formula, space group, system, measured, theory, result
BiBr, C2/m, -, -, DFT-HSE06, theoretical band gap 1.06 eV
NdAl3C3, R3m, -, -, r2SCAN+rVV10, density 4.71 g/cm³
K₃TaTe₄ (potassium tantalum telluride), Cmc2₁, -, -, DFT-PBE, net moment 0.00 μB per atom
ordered Ga₀.₅Al₀.₅WO₄, Cm, -, -, DFT-HSE06, theoretical least direct gap 2.35 eV
zincblende boron nitride, -, biaxially strained by +3% in the (001) plane, unstrained BN (F-43m): volume 5.91 Å³/atom (diffraction), PBE+D3, volume 6.2 Å³ per atom
ordered SrMg₁.₅Hg₂.₅, P4/mbm, -, -, DFT-r2SCAN, net moment 0.00 μB per atom
strained Rh/Co₂/Re₁/Ag₁ heterostructure (ε = +0.5%), -, -, -, Quantum ESPRESSO (ultrasoft), work function 4.92 eV
antiperovskite Na₃HTe, -, -, -, DFT-HSE06, theoretical least direct gap 3.80 eV